Calculated properties

| compound | space group | system | functional | remark | result | measured |
|---|---|---|---|---|---|---|
| Li(O2)4 | P2/m | - | r²SCAN+rVV10 | - | average volume per atom 11.6 Å^3/atom | - |
| dicobalt nitride | Pnnm | - | r²SCAN with spin–orbit coupling | - | Co orbital moment for magnetization along the b axis 0.038 μ_B | - |
| In2O6Pb3 | I4/mmm | - | SevenNet-0 (machine-learned potential) | - | softest optical mode frequency at q = 0 (negative if unstable) -145.7 cm⁻¹ | - |
| double perovskite CaO6Sr2Te | - | - | PBEsol | - | average volume per atom 13.8 Å^3/atom | volume 13.91 Å³/atom (diffraction) |
| FeSSb | P21/c | point defect N_S, growth conditions giving the lowest defect formation energy | r²SCAN with HSE06 band edges | further charges may be stable | defect formation energy ΔHD,q (q = +2, EF = EV) 1.25 eV; defect formation energy ΔHD,q (q = +1, EF = EV) 1.96 eV; defect formation energy ΔHD,q (q = 0, EF = EV) 2.55 eV; defect formation energy ΔHD,q (q = -1, EF = EV) 3.44 eV | - |
| C8H4MnO4 | P2/c | - | r²SCAN+rVV10 | - | mh* (15° from c*) 20 m₀; hole band mass in a direction inclined at 15° to [100] 32 m₀ | - |
| S2Te4Zr3 | P3m1 | - | LDA | - | average volume per atom 25.6 Å^3/atom | - |
| Ag2La4N | C2/m | - | r²SCAN | - | average partial charge on lanthanum by Bader partitioning 1.12 e; average partial charge on silver by Bader partitioning -1.33 e; average partial charge on nitrogen by Bader partitioning -1.83 e | - |
| SrZrO3/KTaxNb1−xO3 (x = 0.5), strained to KTa0.5Nb0.5O3 (001) | - | - | a dielectric-dependent hybrid with spin–orbit coupling | - | valence band offset ΔEv (positive if lower in the second layer) -0.333 eV; theoretical band gap of the first layer 5.900 eV; theoretical band gap of the second layer 3.288 eV | - |
| Hf3Ir5 | Pbam | - | r²SCAN | - | average volume per atom 16.4 Å^3/atom | - |
| platinum(IV) sulfide | R-3m | point defect Se_S, growth conditions giving the lowest defect formation energy | r²SCAN+rVV10 with HSE06 band edges | - | defect formation energy E^f for a mid-gap Fermi level 0.07 eV | - |
| Mg3CdSe4 | R-3m | - | PET-OMAD-S (machine-learned potential) | - | E_form -1.05 eV per atom | - |